First-principles data

Formula; Symmetry; Case; Theory; Remark; Result; experiment
Sb2Te3 (diantimony tritelluride); R-3m; +1.5% biaxial strain in the (0001) plane; r2SCAN+rVV10; -; "energy relative to the unstrained cell 3.286 meV/atom; mean in-plane stress, positive in tension 1.056 GPa"; -
HgCrF8; Cmmm; -; r2SCAN+rVV10; -; energy of formation -1.94 eV per atom; -
rock-salt tin monoarsenide; Fm-3m; -; PET-MAD-S 1.6 (machine-learned potential); -; volume 23.9 Å³ per atom; -
ordered Mg0.25Zn0.75O; I-42m; -; PBE+D3; -; "calculated widest gap near the Fermi level 1.432 eV; calculated gap between filled and empty levels 1.432 eV"; Mg0.25Zn0.75O (alloy, P63mc): band gap = 3.83 eV (film, optical absorption)
Na3Tc2PdAs3; P21/m; -; DFT-r2SCAN; -; "energy above competing phases 22 meV/atom; states at Fermi level 0.42 per eV per atom"; -
K4Si3B3O12Cl; P-43n; -; r2SCAN+rVV10; -; volume 13.9 Å³ per atom; -
Sc2AlN3; P-3m1; +3% biaxial strain in the (10-10) plane; GW (G0W0@PBEsol); -; calculated smallest direct gap 2.800 eV; -
Cs2YAcS4; R-3m; window: 200 300; DFT-r2SCAN; -; "strongest infrared line between 200 and 300 cm⁻¹ 220 cm⁻¹; strength of the strongest infrared line between 200 and 300 cm⁻¹ 514 km/mol per formula unit; strength per volume of all the infrared lines between 200 and 300 cm⁻¹ 2.00 km/mol per Å³; share of the strongest infrared line between 200 and 300 cm⁻¹ in the strength of all 17 %; highest vibration at Γ, without the longitudinal shift 277 cm⁻¹"; -
ordered Zn0.75Cd0.25Se; P-43m; -; PET-OMAD-S (machine-learned potential); -; volume 23.7 Å³ per atom; -
A15 trivanadium silicide; -; -; LDA (VWN); -; density of states within about 0.2 eV of the Fermi level 1.567 states/eV per atom; -
Ba2YbSbO6; Fm-3m; -; the free ion's multiplets; -; free f ion's effective moment at 300 K 4.5 μB; -
KLi2BO3; Amm2; -; DFT-PBEsol; without LO-TO splitting; top optical phonon 1228 cm⁻¹; -
MgMnCoNi; F-43m; -; DFT-r2SCAN; -; volume 12.6 Å³ per atom; -
cubic silver orthomolybdate; -; -; DFT-HSE06; -; calculated least direct gap 3.59 eV; optical gap = 3.38 eV (the highest of five samples, the lowest being 3.30 eV, at an unstated temperature, by diffuse reflectance, on a powder)
RhCuAl2; P3m1; -; PET-MAD-S 1.6 (machine-learned potential); -; lowest optical phonon at the zone centre (negative if imaginary) 99.15 cm⁻¹; -
Mg4PbP2Sb2; P4/mmm; -; MACE-MPA-0 (machine-learned potential); without LO-TO splitting; top optical phonon 380 cm⁻¹; -
montroydite (mercury monoxide); -; -; DFT-HSE06; -; calculated band gap 2.39 eV; band gap = 2.15 eV (300 K)
SrH2; Fm-3m; -; DFT-r2SCAN; -; electronic permittivity by r2SCAN 3.36; -
LiV2O4 spinel; -; double counting: following, kelvin: 600; PBEsol+DMFT at 600 K, paramagnetic; -; paramagnet's gap by DMFT 0.0 eV; -
Li6InSb; P4/mmm; -; DFT-r2SCAN; -; energy of formation -0.49 eV per atom; -
Zn2STe; P3m1; -3% biaxial strain in the (0001) plane; DFT-PBEsol; -; strain normal to the (0001) plane 1.823 %; -
RbLiPb2Te3; R3m; -; DFT-r2SCAN; -; energy of formation -0.81 eV per atom; -
CNOF5; Pm; -; rev-vdW-DF2; -; volume 14.7 Å³ per atom; -
ordered Ba0.5Sr0.5Si2; P6/mmm; -; DFT-r2SCAN; -; "density 3.92 g/cm³; energy above competing phases 63 meV/atom; cohesive energy 4.13 eV/atom; states at Fermi level 0.56 per eV per atom"; -